PBEsol run on face-centered cubic La, biaxially strained by +2% in the (001) plane (remark: doubtful) finished: ρph(300 K) in the ab plane = 95.02 μΩ cm, phonon contribution to the c-axis resistivity at room temperature = 95.19 μΩ cm, electron-phonon coupling constant λ = 3.066, electron mean free path (EMFP) at room temperature = 0.846 nm; vs measured: unstrained La (fcc, Fm-3m): resistivity 65 μΩ cm (273.15 K, ideal resistivity, impurity part subtracted); unstrained La (α, P63/mmc): electron–phonon coupling constant 0.76
an independent-particle absorption spectrum (r²SCAN, shifted to HSE06's gap) run on Na14F13 in Fm-3m, #225 finished: refractive-index anisotropy at 589 nm = 0.000
r2SCAN run on NaCa4Ta3S12 in I-42d, #122 finished: calculated energy gap = 2.64 eV
r2SCAN run on Na3Os2O7 in I4/mmm, #139 finished: mean atomic volume = 12.0 Å³ per atom
r²SCAN+rVV10 run on Th2PPo in R-3m, #166 finished: ρ_calc = 10.02 g/cm3, energy relative to competing phases = -19 meV per atom, atomisation energy per atom = 6.04 eV per atom, density of states at the Fermi level = 0.75 per eV per atom
HSE06 run on Sr3Sn2O7 in Cmcm, #63 finished: net spin moment = 0.00 μB per atom
r2SCAN run on RbKSmNbO5 in P4/nmm, #129 finished: mean atomic volume = 16.7 Å³ per atom
r2SCAN run on YThC2 in R-3m finished: mean atomic volume = 17.9 Å³ per atom
RPBE run on LiCuO2 in C2/m, #12, compare: structure finished: RPBE equilibrium volume = 10.36 Å³ per atom, RPBE formation energy = -0.969 eV per atom
r2SCAN run on Sc3AlO6 in R-3, #148 finished: Fröhlich polaron coupling constant αe of conduction-band electrons = 3.86, Fröhlich polaron binding energy for electrons = 365.6 meV, dimensionless Fröhlich parameter α (holes) = 3.63, hole Fröhlich polaron binding energy E_pol = 342.2 meV, electronic dielectric constant used for the polaron calculation = 4.01
r2SCAN run on Mo3B2 in Cmmm, #65 finished: net spin moment = 0.00 μB per atom
HSE06 run on Cs2SnBi2 in P42/mcm, #132 finished: calculated energy gap = 0.70 eV
r2SCAN run on TaWB2 in Amm2, #38, wavelength: 633, thickness: 10 finished: C* = 6, solar absorption efficiency of a flat surface = 38 %, daylight transmission through a film of thickness 10 nm = 27 %, hyperbolic bandwidth = 0.00 eV
PBEsol run on BaMg2P2 in P-3m1, #164 finished: calculated Eg (direct) = 1.705 eV
r²SCAN+rVV10 run on ZrIrSb in F-43m, #216 finished: electron density-of-states effective mass = 0.94 m_e, lightest principal electron mass = 0.44 m_e, effective electron mass mn* in the direction of largest mass = 0.44 m_e, energy separation to the next conduction band at the CBM = 0.19 eV, density of states effective mass of holes mdh = 2.21 m_e, mh* along the lightest direction = 0.59 m_e
PBEsol run on rock-salt MgO, +1.5% shear, axes [001] and [110] finished: directional harmonic mean hole mass ⟨1/mh*⟩⁻¹ = 0.896 m_e, Hill-averaged shear modulus GH = 124.8 GPa, polycrystalline Young's modulus (Hill) = 296.1 GPa, energy relative to the unstrained structure = 0.944 meV per atom, σ_shear = 2.163 GPa; vs measured: unstrained MgO (Fm-3m): Young's modulus 310 GPa (ceramic, typical value); unstrained MgO (periclase, Fm-3m): shear modulus 132 GPa (298 K, polycrystalline average)
PBE run on WFeP in Pnma, #62 finished: mean atomic volume = 12.2 Å³ per atom
HSE06 run on PbTiO3 in P63/mmc, #194, fixed BaTiO3 cell finished: calculated energy gap = 3.19 eV
PBEsol+DMFT at 600 K with a fixed double counting run on VCo2Zn in Fm-3m, double counting: fixed, kelvin: 600 finished: magnetic-ion contribution to the states at the poorer edge of the DMFT gap (0 if there is no gap or a wide band sets it) = 0.0 %
PBEsol run on SnAl2 in P6222, #180 finished: cell length a = 5.147 Å, lattice parameter c = 7.906 Å, ρ_calc = 4.742 g/cm3, average nearest-neighbor distance = 2.941 Å, min. internuclear distance = 2.931 Å
PBEsol run on fluorite-type LaH2 in Fm-3m, +0.5% biaxial strain in the (001) plane (remark: without LO-TO splitting) finished: highest-frequency Γ mode without LO–TO splitting = 958 cm-1
PBEsol run on Al2La in Fd-3m, on the lattice of Mg2La finished: average nearest-neighbor distance = 3.244 Å, ⟨d⟩ from the Al site to its 6 NNs = 3.068 Å
HSE06@PBE run on AlH3 in Pnnm, #58, uniaxially strained by -1% along [100] finished: calculated energy gap = 4.29 eV; vs measured: unstrained AlH3 (R-3c): optical gap 3.72 eV (powder, UV-vis diffuse reflectance absorption edge)
PBEsol run on zinc-blende SiGe, (001) plane strained biaxially by -1.5%, remaining dimensions unchanged finished: directional harmonic mean hole mass ⟨1/mh*⟩⁻¹ = 0.156 m_e, energy relative to the unstrained structure = 5.960 meV per atom, average in-plane stress (σxx + σyy)/2 (tensile > 0) = -3.032 GPa
PBE run on SnGeO4 in I41md, #109 (remark: doubtful) finished: low-frequency dielectric constant = 19.3
GW (G₀W₀@r²SCAN) run on rhombohedral perovskite LaAlO3 finished: calculated energy gap = 6.03 eV; vs measured: band gap 5.6 eV (single crystal, optical measurement)
PET-MAD-S 1.6 (machine-learned potential) run on BiSbSeTe2 in Cm, #8 finished: formation enthalpy = -0.27 eV per atom
PBEsol run on MgCd2Se3 in I-4m2, #119 finished: me* = 0.10 m_e
PBEsol run on CdAs2 in I4122, #98, biaxially strained by -0.8% in the (001) plane finished: lowest optical phonon frequency at Γ (imaginary shown as negative) = 49.90 cm-1, average κL at room temperature = 3.092 W/(m·K), lattice thermal conductivity perpendicular to the c axis at room temperature = 2.213 W/(m·K), lattice thermal conductivity κL along c at room temperature = 4.850 W/(m·K), directionally averaged lattice thermal conductivity at room temperature without isotope scattering = 3.109 W/(m·K)
r2SCAN run on Ti2TaSi6 in Cmcm, #63 finished: ρ_calc = 5.72 g/cm3, atomisation energy per atom = 5.49 eV per atom, density of states at the Fermi level = 0.341 per eV per atom
PBE run on lautite (CuAsS) in Pnma, #62, (010) facet, 3.8-Å-thick slab finished: work function φ = 4.99 eV
r²SCAN with the coupling to phonons run on Zr5Pb3Se in P63/mcm, #193 finished: electronic specific heat coefficient γ calculated with r2SCAN = 9.00 mJ/(mol K²)